| Formula | Space group | System | Functional | Remark | Result | measured |
|---|---|---|---|---|---|---|
| TlLaF$_4$ | No. 123 | - | PBEsol | - | lowest optical phonon frequency at Γ (imaginary shown as negative) 54.03 cm^-1; isotropic average of the lattice thermal conductivity tensor at room temperature 1.772 W/m·K; κ$_{ph}$(300 K) perpendicular to the c axis 2.060 W/m·K; lattice thermal conductivity in the c direction at room temperature 1.198 W/m·K; isotopically pure lattice thermal conductivity κ$_{pure}$ at room temperature, averaged over x, y and z 1.772 W/m·K | - |
| WO$_2$ | No. 60 | - | r2SCAN | - | cell volume per atom 10.9 Å^3/atom | WO2 (P21/c): volume 11.09 Å³/atom (diffraction) |
| Rb$_2$CoF$_6$ | No. 225 | -3.6% uniaxial strain along [001] | r2SCAN | - | cell volume per atom 16.8 Å^3/atom | unstrained Rb2CoF6 (Fm-3m): volume 16.82 Å³/atom (diffraction) |
| Mg2TeSe | I-42d | - | r2SCAN and r2SCAN+rVV10 | signs depend on the cell's orientation | linear electrooptic coefficient r63 (electronic only) 1.14 pm/V; linear electrooptic coefficient r41 (electronic only) 1.13 pm/V | - |
| Ti8MoBi2 | C2/m | - | r2SCAN | - | EFG V$_{zz}$ (Mo) -19.4 ×10²¹ V/m²; EFG asymmetry (Mo) 0.38; absolute value of the nuclear quadrupole coupling constant of molybdenum 10.3 MHz; highest pure quadrupole resonance frequency of molybdenum 3.02 MHz; EFG V$_{zz}$ (Bi) -14.2 ×10²¹ V/m²; EFG asymmetry (Bi) 0.36 | - |
| Ba$_3$Pd$_2$Bi$_3$ | No. 63 | - | r2SCAN+rVV10 | - | NN Pd–Bi separation 2.83 Å; NN Ba–Bi separation 3.43 Å | - |
| RuCoNi$_2$ | No. 187 | (11-20)-oriented surface, 7.6 Å film | PBEsol | - | net spin moment 0.76 μB/atom | - |
| Mg14CoMnO16 | P4/mmm | - | r2SCAN+U and HSE06 | - | ion-clamped dielectric constant 3.18; ε$_0$ − ε$_∞$ 7.33; refractive index 1.78; linear birefringence 0.015; sub-gap reflectivity R 0.079; electronic polarizability α$_e$ 30.4 Å³ per formula unit | - |
| TlCdSbCl$_6$ | No. 149 | - | HSE06 | - | computed band gap 3.75 eV | - |
| ordered BaAu$_2$SnSe$_{0.5}$S$_{2.5}$Te | No. 1 | - | HLE16 | doubtful | electron band mass 0.92 m₀ | - |
| RbLaO$_2$ | No. 166 | - | r2SCAN | - | maximum phonon frequency 476 cm^-1; maximum longitudinal phonon frequency at the Gamma point 474 cm^-1; average phonon frequency ⟨ω⟩ 201 cm^-1; θ$_D$ (from mean phonon frequency) 385 K; largest gap in the vibrational density of states (VDOS) 0 cm^-1; E$_{ZPE}$ 37.3 meV per atom | - |
| Ca2Pd2Ag | Immm | - | PBEsol | - | formation enthalpy -0.57 eV/atom | - |
| YbIr2 | Fd-3m | - | r2SCAN | - | net spin moment 0.00 μB/atom | - |
| UCo | No. 199 | - | r2SCAN | - | reflectance at 450 nm 63 %; reflectance at 550 nm 63 %; reflectance at 633 nm 64 %; reflectance at 650 nm 64 % | - |
| C8H4MnO4 | P2/c | - | r2SCAN+rVV10 | - | B/G 1.69; longitudinal wave speed c$_L$ 4.32 km/s; transverse sound velocity 2.48 km/s; average sound velocity 2.76 km/s; Debye temperature 379 K; minimum lattice thermal conductivity 1.1 W/m·K | - |
| ThCd$_2$ | No. 191 | - | r2SCAN | metallic, and in good metals electrons carry most of the heat | B/G 1.87; longitudinal wave speed c$_L$ 3.51 km/s; transverse sound velocity 1.96 km/s; average sound velocity 2.19 km/s; Debye temperature 221 K; minimum lattice thermal conductivity 0.48 W/m·K | - |
| ordered In$_{0.5}$Ga$_{0.25}$Al$_{0.25}$Se | No. 82 | - | TASK | - | computed band gap 2.34 eV | - |
| Li$_6$Pt$_2$O$_7$ | No. 2 | - | r2SCAN | - | valence-band hole effective mass at an angle of 9° to the reciprocal axis a* 3.2 m₀; hole effective mass at 9° from [011] 7.5 m₀; hole effective mass at 11° from [01−1] 9.2 m₀ | - |
| Zr2Ti5Co2Ni | P4/mbm | - | r2SCAN | - | cell volume per atom 16.1 Å^3/atom | - |
| Si covered by a-Ga$_{0.6}$Zr$_{0.4}$O$_{1.24}$N$_{0.31}$ | - | - | dielectric-dependent PBE0 | a learned potential made the glass; this method failed its lab check | computed insulator bandgap E$_g$ 4.384 eV | - |
| CaNiO$_2$ | No. 59 | - | r2SCAN+U | - | D$_{calc}$ 4.61 g cm⁻³ | - |
| P63/mmc V2AlC(0001) on R-3c InF3(0001) | - | - | r2SCAN+rVV10 | this method failed a lab check: work of separation | work of separation 2.44 J m⁻² | - |
| BaAuSn$_2$Ge | No. 107 | - | r2SCAN | - | EFG V$_{zz}$ (Ba) 3.09 ×10²¹ V/m²; EFG asymmetry (Ba) 0.00; absolute value of the nuclear quadrupole coupling constant of barium 17.6 MHz; highest pure quadrupole resonance frequency of barium 8.82 MHz; EFG V$_{zz}$ (Sn) -14.4 ×10²¹ V/m²; EFG asymmetry (Sn) 0.84 | - |
| P6/mmm YSi2(11-20) on R-3c Al2O3(0001) | - | - | r2SCAN+rVV10 with HSE06 band edges | this method failed a lab check: a barrier's change between two metals on one substrate | n-type Schottky barrier height 4.34 eV; p-type Schottky barrier height 3.86 eV | - |
| YbAg3Al2 | Cmmm | - | r2SCAN | - | EFG V$_{zz}$ (Al) 0.77 ×10²¹ V/m²; EFG asymmetry (Al) 0.87; absolute value of the nuclear quadrupole coupling constant of aluminum 2.74 MHz; highest pure quadrupole resonance frequency of aluminum 0.740 MHz | - |
| Zr$_3$Pt$_4$Sb$_4$ | No. 121 | - | r2SCAN shifted to the HSE06 gap | - | ordinary refractive index at 589 nm 5.40; index of refraction for c-polarized light (589 nm) 5.28 | - |
| La$_2$FeSn$_4$ | No. 38 | - | r2SCAN | - | DOS at E$_F$ with SOC 0.45 per eV per atom | - |
| InCrSe3 | P21/m | - | r2SCAN with spin–orbit coupling | - | MAE/V 0.037 MJ/m³; magnetocrystalline anisotropy energy 0.026 meV per magnetic atom | - |
| WSi$_2$N$_4$ | No. 194 | - | HSE06 | - | formation enthalpy -1.01 eV/atom | - |
| CsTlThCl6 | P-31c | - | r2SCAN+rVV10 | - | in-plane electron effective mass m*$_{ab}$ 2.4 m₀; electron effective mass m$_e$* along the c direction 0.65 m₀ | - |
| Ag$_2$CuTe$_2$S$_6$ | No. 12 | - | HSE06 | - | maximum magnitude of the atomic-sphere moment μ(Cu) 0.47 Bohr magnetons | - |
| PbSn$_3$Te$_4$ | No. 65 | (110)-oriented surface, outermost layer half a layer of PbSn, subsurface 2 Te | r2SCAN+rVV10 | - | outward displacement of the outermost Sn atoms relative to the slab centre -0.41 Å; outward displacement of the outermost Pb atoms relative to the slab centre -0.32 Å | - |